Conduction-band electrons in gamma-palladium(II) chloride was studied in HSE06 with spin–orbit coupling, where its Seebeck coefficient at 600 K (doping 1e+18 per cm³) equals -622 μV/K, its Seebeck coefficient at 600 K (doping 1e+19 per cm³) equals -425 μV/K, its Seebeck coefficient at 600 K (doping 1e+20 per cm³) equals -234 μV/K and its Seebeck coefficient at 600 K (doping 1e+21 per cm³) equals -91 μV/K. Bi2(SO4)(TeO3)2 (C2/c, No. 15) was studied in r²SCAN, where its computed least direct gap with spin-orbit coupling equals 3.73 eV. CsCl-type CoSi (Pm-3m) was studied in r²SCAN+rVV10, where its net magnetic moment equals 0.5 μB/atom. sodium selenate (Na2SeO4) (Cmcm, No. 63) was studied in r²SCAN shifted to the HSE06 gap, where its refractive index at long wavelengths equals 1.60, its electronic permittivity equals 2.56, its refractive index at 589 nm equals 1.61, its birefringence at long wavelengths equals 0.013, its birefringence at 589 nm equals 0.013 and its Abbe number equals 55. As measured, Na2SeO4 (Fddd) has a refractive index of 1.506 (powder, at 589 nm, least principal value, grain immersion).